First-principles data

- BaSb₂Se₄ in Cmcm: HSE06 theoretical least direct gap 0.41 eV, theoretical band gap with spin-orbit coupling 0.27 eV, theoretical least direct gap with spin-orbit coupling 0.27 eV
- S₄Tm₂Zn in Pnma: optB86b-vdW (remark: 4f levels left out) theoretical least direct gap 2.29 eV; vs experimental value: band gap 3.6 eV (olivine type)
- O₃PbZr in I4/mcm: HSE06 theoretical least direct gap 3.32 eV, theoretical band gap with spin-orbit coupling 2.79 eV, theoretical least direct gap with spin-orbit coupling 2.98 eV
- CaCuSi4O10 in P4/ncc: r2SCAN theoretical least direct gap 2.86 eV
- F₄K₂Sn in Fdd2: HSE06 theoretical least direct gap 4.89 eV, theoretical band gap with spin-orbit coupling 4.40 eV, theoretical least direct gap with spin-orbit coupling 4.86 eV
- Hf₃N₄ in C2/m: r2SCAN theoretical least direct gap 1.33 eV, theoretical band gap with spin-orbit coupling 1.31 eV; vs experimental value: Hf3N4 (I-43d): band gap 2.05 eV (soft X-ray absorption and emission spectroscopy)
- CmZn₃As₃ in R-3: HSE06 theoretical least direct gap 1.07 eV, theoretical band gap with spin-orbit coupling 0.87 eV
- rhombohedral CsGeI₃: LDA theoretical least direct gap 0.36 eV; vs experimental value: band gap 1.63 eV
- HoNbO₄ in C2/c: r2SCAN (remark: 4f levels left out) theoretical least direct gap 4.31 eV; vs experimental value: optical gap 4.93 eV (from a fit with excitons, not a Tauc plot, at room temperature, by diffuse reflectance, on a powder)
- EuKPS₄ in P2₁/m: HSE06 theoretical least direct gap 2.17 eV
- KVPO₄·H₂O in Pmn2₁: HSE06 theoretical least direct gap 3.79 eV
- O₄RhV in Pnc2: HSE06 theoretical least direct gap 1.74 eV, theoretical band gap with spin-orbit coupling 1.30 eV
- AcBr₆In₂Na in R3: HSE06 theoretical least direct gap 4.21 eV, theoretical band gap with spin-orbit coupling 4.11 eV, theoretical least direct gap with spin-orbit coupling 4.17 eV
- Ga₂HgSe₂ in R-3m: HSE06 theoretical least direct gap 1.72 eV
- LiO₁₂P₄Rh in C2/c: HSE06 theoretical least direct gap 3.81 eV, theoretical band gap with spin-orbit coupling 3.76 eV
- LaNb₃O₁₂Sr₃ in R3: HSE06 theoretical least direct gap 4.87 eV, theoretical band gap with spin-orbit coupling 4.72 eV